When TaFe3 (space group #160) is calculated with r2SCAN meta-GGA, the V/N is 13.1 Å3/atom.

When PtAuInBi (space group #156) is calculated with r2SCAN meta-GGA, the V/N is 22.9 Å3/atom.

Measurements on unstrained TiAu (Pm-3m) find a volume of 17.23 Å³/atom (diffraction). We ran PET-OMAD-S (machine-learned potential) on α-TiAu (-1.5% biaxial strain in the (110) plane) and found that its V/N is 16.1 Å3/atom.

We ran r2SCAN meta-GGA on CaMnCoAs2 (space group Cm) and found that its V/N is 20.1 Å3/atom.

We ran r2SCAN meta-GGA on Ba24Zr2TaMoO32 (space group #123) and found that its V/N is 20.7 Å3/atom.

When Pd5InSe2 (space group #139) is calculated with r²SCAN+rVV10, the V/N is 18.1 Å3/atom.

When CaO3 (space group #113) is calculated with r²SCAN+rVV10, the V/N is 10.6 Å3/atom.

We ran r²SCAN+rVV10 on Sr2Pd3Bi5 (space group #36) and found that its V/N is 25.9 Å3/atom.